DFT results

crystal & space group & case & theory & average volume per atom [Å3/atom] & experiment \\
\hline
YHfRu2 & P4/mmm & - & DFT-r2SCAN & 18.1 & - \\
B$_3$F$_{12}$Y & P6$_3$/m, hexagonal & - & DFT-r2SCAN & 11.9 & - \\
Ag$_7$Cu$_2$Pd$_2$ & C2/m, monoclinic & - & DFT-r2SCAN & 16.3 & - \\
β-PbO & Pbcm & +2% uniaxial strain along [010] & r²SCAN+rVV10 & 19.5 & unstrained PbO (Pbcm): volume 19.22 Å³/atom (diffraction) \\
AsSn$_2$Te & P$\bar{3}$m1, trigonal & - & r²SCAN+rVV10 & 27.2 & - \\
AuOSc & P$\bar{1}$, triclinic & - & DFT-r2SCAN & 14.8 & - \\
calcium zinc oxysulfide & P3m1, trigonal & - & r²SCAN+D3(BJ)-ATM & 17.0 & - \\
copper trifluoride & P6$_3$22, hexagonal & -3% biaxial strain in the (10-10) plane & DFT-HSE06 & 10.7 & - \\
La$_2$N$_5$TiV & Cmc2$_1$, orthorhombic & - & DFT-r2SCAN & 13.6 & - \\
CaH$_6$LuNa & P$\bar{6}$, hexagonal & at 5 GPa & r²SCAN+rVV10 & 9.8 & - \\
AsSTm & Pnma, orthorhombic & - & DFT-r2SCAN & 19.9 & - \\
A15 elemental iron & - & +2.4% biaxial strain in the (001) plane & MEAM (force field) & 12.4 & unstrained Fe (Im-3m): volume 11.70 Å³/atom (8 K, diffraction) \\
C$_3$HfTi$_5$ & P31m, trigonal & - & DFT-PBEsol & 13.5 & - \\
C13H10O5 & P-1 & - & r²SCAN+rVV10 & 9.6 & - \\
BaLa$_2$Se$_3$ & P$\bar{3}$m1, trigonal & - & DFT-PBEsol & 29.4 & - \\
B$_{10}$Ca$_2$Ir & Pbam, orthorhombic & - & DFT-r2SCAN & 10.5 & - \\
FeMn$_4$N$_2$Ti$_2$V & I4/mmm, tetragonal & - & DFT-PBEsol & 10.7 & - \\
V2CuS4 & Imm2 & at 5 GPa & WC & 16.7 & - \\
InNb$_3$ & P4/mmm, tetragonal & - & optB88-vdW & 19.1 & InNb3 (Pm-3n): volume 18.64 Å³/atom (diffraction) \\
Al$_3$AsP$_2$ & Imm2, orthorhombic & +0.8% biaxial strain in the (001) plane & GFN1-xTB (tight binding) & 21.6 & - \\
Mo3Po2S4 & Cmcm & - & HSE06+D3 & 19.6 & - \\
FeGaMnNi$_5$ & Amm2, orthorhombic & - & DFT-PBEsol & 11.0 & - \\
FePSr & P4/nmm, tetragonal & - & r²SCAN+rVV10 & 22.6 & - \\
Ba$_7$Pt$_3$Sr & Cm, monoclinic & - & r²SCAN+rVV10 & 47.6 & - \\